Computed values

At the r2SCAN+U+rVV10 level, ordered TiI₁.₅Br₁.₅ (P6̄2m, hexagonal) shows a mean atomic volume of 33.8 A^3/atom. According to r2SCAN+D3(BJ)-ATM, Rb3NaLiI5 (Imm2) has a mean atomic volume of 39.3 A^3/atom. At the PBEsol level, Ta₂Ni₂Zn₃ (C2/m, monoclinic) shows a mean atomic volume of 13.7 A^3/atom. According to r2SCAN, PuAgZnAs2 (P3m1) has a mean atomic volume of 21.7 A^3/atom. According to r2SCAN, Li2CaI4 (C2/m) has a mean atomic volume of 37.0 A^3/atom. At the r2SCAN level, Ba₂PN₃ (P1̄, triclinic) shows a mean atomic volume of 17.2 A^3/atom. At the r2SCAN+rVV10 level, K3CeU2Se6 (C2/m) shows a mean atomic volume of 30.6 A^3/atom. At the HSE06 level, GaAl₄N₂As₃ (R3m, rhombohedral) shows a mean atomic volume of 17.5 A^3/atom. According to WC, Ti3Fe4Ga (P4/mmm) (+4.5% biaxial strain in the (001) plane) has a mean atomic volume of 13.1 A^3/atom. At the r2SCAN+U level, ZnMn₂CrO₆ (P1, triclinic) shows a mean atomic volume of 9.9 A^3/atom. According to MACE-MPA-0 (machine-learned potential), Ru4Co5Ir3 (C2) has a mean atomic volume of 12.9 A^3/atom. At the r2SCAN level, Hf2NbGeO8 (Cmmm) shows a mean atomic volume of 11.6 A^3/atom. At the r2SCAN level, Ta6PtSn (Pm-3) shows a mean atomic volume of 17.9 A^3/atom. At the r2SCAN+rVV10 level, Zn₂(CO₃)S (Pccn, orthorhombic) shows a mean atomic volume of 13.9 A^3/atom. At the r2SCAN level, LuNi₂ Laves phase (Fd3̄m, cubic) shows a mean atomic volume of 14.3 A^3/atom. In experiments on LuNi2 (Fd-3m), the volume is 14.81 Å³/atom (diffraction). At the r2SCAN level, BaVS3 (Pnma) shows a mean atomic volume of 23.7 A^3/atom. As measured, BaVS3 (P63/mmc) has a volume of 22.06 Å³/atom (diffraction). At the PBEsol level, ordered Mg₀.₈Zn₀.₂O (R3̄m, rhombohedral) ((0001) biaxial strain, ε = +0.8%) shows a mean atomic volume of 9.5 A^3/atom. At the rVV10 level, C10H8 (P21/c) (at 1 GPa) shows a mean atomic volume of 8.7 A^3/atom. Experiment gives C10H8 (P21/c) at ambient pressure a volume of 9.51 Å³/atom (293 K, diffraction). According to r2SCAN+rVV10, CaHAsO4·2H2O (Cc) has a mean atomic volume of 9.7 A^3/atom. As measured, it has a volume of 10.11 Å³/atom (diffraction). At the LAK level, Mo7Ir (Pm-3) shows a mean atomic volume of 16.2 A^3/atom. At the r2SCAN level, SrO₂ (C2/c, monoclinic) shows a mean atomic volume of 15.1 A^3/atom. Experiment gives SrO2 (I4/mmm) a volume of 13.76 Å³/atom (diffraction). According to PET-MAD-S 1.6 (machine-learned potential), BaHfP₂ (C2/m, monoclinic) has a mean atomic volume of 24.5 A^3/atom. At the LDA level, hessite (Ag₂Te) shows a mean atomic volume of 21.0 A^3/atom. Measurements on it find a volume of 22.56 Å³/atom (297 K, diffraction). According to r2SCAN, NaBaScSi2O7 (P21/m) has a mean atomic volume of 13.4 A^3/atom. Experiment gives it a volume of 13.35 Å³/atom (diffraction).